Sr₂Pd₃Ag (space group P6₃/mmc) / GGA-PBEsol / ω_ln: 11.4 meV / twice the first moment of the Eliashberg function α²F(ω): 28 meV²
Nb₆SnPb (space group Pm-3) / r²SCAN (remark: doubtful: the cell and its end members may not have kept one structure) / mixing energy relative to Nb₃Sn and Nb₃Pb in the Pm-3n structure: 0.101 meV/atom
Er₂Te₄O₁₁ (space group C2/c) / r²SCAN / crystallographic density D_x: 7.00 g/cm^3 / signed distance to the hull of all other phases (positive above): -11 meV/atom
InGaN2 (space group P-4m2) / GGA-PBEsol / softest optical mode frequency at q = 0 (negative if unstable): 146.0 cm-1 / isotropic average of the lattice thermal conductivity tensor at 300 K: 93.72 W/(m·K) / lattice thermal conductivity κ_⊥ (normal to c) at 300 K: 102.4 W/(m·K) / c-axis component of the lattice thermal conductivity tensor at 300 K: 76.35 W/(m·K) / directionally averaged lattice thermal conductivity at 300 K without isotope scattering: 100.5 W/(m·K)
YMnFeSi₂ (space group I-4m2), double counting: fixed, kelvin: 600 / PBEsol+DMFT at 600 K with a fixed double counting, paramagnetic / charge gap of the paramagnetic DMFT solution: 0.0 eV / DMFT local moment m_loc on long timescales: 2.5 Bohr magnetons / DMFT instantaneous local magnetic moment: 2.93 Bohr magnetons
Ni2ScRuO6 (space group R3), start: HSE06 / G₀W₀@HSE06 / G0W0 quasiparticle band gap with an HSE06 starting point: 2.34 eV / smallest same-spin direct gap from G0W0 on top of HSE06: 2.43 eV / CBM spin splitting ΔE_CBM (G₀W₀/HSE06): 2.19 eV / energy separation between spin-up and spin-down valence band maxima from one-shot GW on HSE06: 0.07 eV
orthorhombic chromium nitride (space group Pmmn) / GGA-PBE / ΔE_f: -0.47 eV atom⁻¹ [lab value: CrN (cubic, Fm-3m): formation enthalpy -124 kJ/mol]
K₃Cu₂AgP₂ (space group C2/m) / r²SCAN / crystallographic density D_x: 3.56 g/cm^3 / signed distance to the hull of all other phases (positive above): -2 meV/atom / E_coh per atom: 2.92 eV atom⁻¹
chalcopyrite cadmium germanium arsenide / GGA-PBEsol / polycrystalline shear modulus in the Voigt-Reuss-Hill approximation: 28.72 GPa / aggregate Young's modulus Y (VRH): 74.45 GPa / elastic constant C11: 89.12 GPa / elastic constant C12: 47.59 GPa / elastic constant C13: 48.65 GPa / elastic constant C33: 79.99 GPa [lab value: shear modulus 28 GPa, Young's modulus 76 GPa, C11 94.5 GPa (tetragonal, single crystal, 298 K), C12 59.6 GPa (tetragonal, single crystal, 298 K), C13 59.6 GPa (single crystal), C33 86.6 GPa (single crystal)]
InI (indium(I) iodide) (space group Cmcm), 2 GPa / GGA-PBEsol / average volume per atom: 32.1 Å^3/atom [lab value: InI (Cmcm) at ambient pressure: volume 37.20 Å³/atom (diffraction)]
NaTiH₄ (space group P-6) / r²SCAN / maximum local moment m_max: 0.81 Bohr magnetons / magnetization: 0.24 T / magnitude of the spin polarisation P at the Fermi energy: 100 % / E(lowest non-FM order) − E(FM): 7 meV per magnetic atom
OsTe₂ (osmium ditelluride) (space group Pa-3) / GGA-PBEsol (remark: doubtful) / N(E) within ~0.4 eV of E_F: 0.102 states/eV per atom
LuBi₂O₄I (space group P4/mmm) / r²SCAN / total magnetic moment per atom: 0.00 μB per atom
Cs₂As₃ (space group Fmmm) / r²SCAN / total magnetic moment per atom: 0.00 μB per atom
LaIn₃ (space group Pm-3m) / PET-OMAD-S (machine-learned potential) / average volume per atom: 26.0 Å^3/atom
HfGeAs (space group P4/nmm) / r²SCAN / total magnetic moment per atom: 0.00 μB per atom
MnPd₂As (space group Fm-3m) / r²SCAN / average volume per atom: 15.3 Å^3/atom
BaSrTaMoO₆ (space group P6₃/mmc) / r²SCAN / ΔE_f: -2.95 eV atom⁻¹
MgO (magnesium oxide), film, in (0001) orientation,, film thickness ~11 Å / HSE06@PBE / computed minimum vertical band gap: 4.930 eV
ZrMoP (space group Pnma) / r²SCAN / total magnetic moment per atom: 0.00 μB per atom
Ti₂CuAl (space group P4/mmm) / PET-OMAD-S (machine-learned potential) (remark: without LO-TO splitting) / maximum zone-center phonon frequency (no LO-TO splitting): 310 cm-1
SrLaIn₂As₃ (space group P2₁/m) / r²SCAN+rVV10 / computed E_g (direct): 0.30 eV
YMgCd2 (space group Fm-3m) / r²SCAN / total magnetic moment per atom: 0.00 μB per atom
Cs2BiCuCl6 (space group P4/mmm) / HSEsol / average volume per atom: 28.5 Å^3/atom